Computed values

* TaCr2 in Fd-3m: DFT (PBE) net moment 0.0 μB per atom
* TiBaOF4 in Pbcm: DFT (r2SCAN) energy of formation -3.9 eV per atom
* ThCs3Cl7 in R-3m: r2SCAN+rVV10 volume 39 Å³ per atom
* Li2BF5 in I41/amd: DFT (r2SCAN) electronic permittivity 1.85, lowest optical vibration 37 cm⁻¹, highest vibration at Γ, with the longitudinal shift 1183 cm⁻¹, polar coupling factor 1/ε∞ − 1/ε0 0.353
* KSiO4B in P321: DFT (r2SCAN) density 2.25 g/cm³, energy above competing phases 111 meV/atom, cohesive energy 5.93 eV/atom
* zinc-blende ZnSe in F-43m, +1% biaxial strain in the (001) plane: DFT (PBEsol) bulk modulus 64 GPa [observed: unstrained ZnSe (F-43m): bulk modulus 59.5 GPa]
* D022-Ga3Ti: DFT (PBEsol) volume 15 Å³ per atom [observed: volume 15.75 Å³/atom (diffraction)]
* WO3 in P31m: hybrid DFT (HSE06) calculated band gap 3.7 eV [observed: WO3 (phase not stated): band gap 2.6 eV (direct)]
* CaTeS3 in P212121, temperature: 300: Boltzmann equation in PET-MAD, on a structure that the potential relaxed and DFT didn't share of the lattice thermal conductivity that is tunnelling between modes at 300 K by the Boltzmann equation in a learned potential 20 %, share of the heat-carrying phonons' scattering that is by four-phonon collisions at 300 K by the Boltzmann equation in a learned potential 6 %, free path beyond which half of the heat is carried at 300 K by the Boltzmann equation in a learned potential 9.7 nm
* Zr3MgP4 in Pm-3m, at: R: r2SCAN, harmonic lowest optical phonon at Γ (negative if imaginary) by r2SCAN 106 cm⁻¹, highest phonon at Γ without the LO shift by r2SCAN 329 cm⁻¹, lowest phonon among the waves that double the cell (negative if imaginary) by r2SCAN 77 cm⁻¹, most imaginary phonon (negative, or 0 if there is none) by r2SCAN 0 cm⁻¹, top of the phonon spectrum by r2SCAN 370 cm⁻¹, mean phonon frequency by r2SCAN 222 cm⁻¹
* Ca3Au5 in P-62m: DFT (PBE) volume 23 Å³ per atom
* Al2NP(11-20) in P3m1, 7.0 Å film: hybrid DFT (HSE06) surface ionization energy 5.8 eV
* Cs4Au3NH2 in Amm2: r2SCAN+rVV10 density 6.69 g/cm³, energy above competing phases 15 meV/atom, cohesive energy 2.76 eV/atom
* rutile TiO2 in P42/mnm: r2SCAN+U bulk modulus 234 GPa [observed: bulk modulus 224 GPa (rutile)]
* BiOAt in R-3m: r2SCAN+rVV10 net moment 0.0 μB per atom
* PtSrN in P4/mmm: rev-vdW-DF2 net moment 0.0 μB per atom